Crystal	Symmetry	System	experiment	Method	Remark	Result
amorphous indium gallium tin oxide (Ga/(In+Ga+Sn) = 0.17, Sn/(In+Ga+Sn) = 0.06)	-	-	-	r2SCAN+rVV10	a learned potential made the glass	S_vib(300 K) 2.62 k_B per atom; zero-point energy 62.1 meV per atom
hexagonal CaRh6GeAs3	P-6m2	-	-	DFT-r2SCAN	-	E_hull 0.0 meV per atom; cohesive energy per atom 5.03 eV/atom; electronic density of states at the Fermi level N(EF) 0.44 per eV per atom; bare electronic specific heat coefficient γ 11.6 mJ/(mol K²); ρ 9.32 g cm⁻³
Au2In	I4/mmm	-	-	DFT-r2SCAN	-	entropy at 298.15 K 157.62 J/(mol K)
gamma-CuTi-type TiAg	-	[110] axis strained by +2.4%, remaining dimensions unchanged	-	PBEsol+DMFT	-	linear specific heat coefficient γ 1.782 mJ/(mol K²)
tetragonal Sc2ZrTiCo4	P4/mmm	biaxial ε∥ = +2.4%, (100) plane	-	PBEsol+DMFT	-	linear specific heat coefficient γ 36.704 mJ/(mol K²)
orthorhombic TaNb2Ir	Ama2	-	-	DFT-r2SCAN	-	E_hull 0.0 meV per atom; cohesive energy per atom 7.49 eV/atom; electronic density of states at the Fermi level N(EF) 0.44 per eV per atom; bare electronic specific heat coefficient γ 4.16 mJ/(mol K²); ρ 13.61 g cm⁻³; formation energy per atom including spin-orbit coupling -0.524 eV/atom
orthorhombic CeNiSi2	Cmcm	-	Sommerfeld coefficient = 56.8 mJ/(mol K²) (roughly, after subtracting the heat capacity of LaNiSi₂, from the specific heat, on a single crystal), density = 6.12 g/cm³ (CeNiSi2 type, X-ray density, X-ray diffraction)	DFT-r2SCAN	-	E_hull 0.0 meV per atom; cohesive energy per atom 5.34 eV/atom; electronic density of states at the Fermi level N(EF) 0.94 per eV per atom; bare electronic specific heat coefficient γ 8.88 mJ/(mol K²); ρ 6.25 g cm⁻³
orthorhombic Cu2GeS3	Imm2	-	Cu2GeS3 (Cc): standard entropy = 189 J/(mol K) (298 K, EMF)	DFT-r2SCAN	-	vibrational entropy at 50 K 20.4 J/(mol K); vibrational entropy at 100 K 60.6 J/(mol K); vibrational entropy at 200 K 131.4 J/(mol K); vibrational entropy at 298 K 183.0 J/(mol K); vibrational entropy at 600 K 282.6 J/(mol K); vibrational entropy at 1000 K 357.6 J/(mol K)